trigonal GaCaSiH (P3m1), -3% biaxial strain in the (0001) plane by MACE-MPA-0 (machine-learned potential) -> volume 16.3 Å3/atom; vs experiment: unstrained GaCaSiH (P3m1): volume 17.26 Å³/atom (diffraction)
tetragonal titanium niobium oxide (Ti4Nb2O7) (I4/mmm) by r²SCAN -> formation energy from the elements -2.76 eV atom⁻¹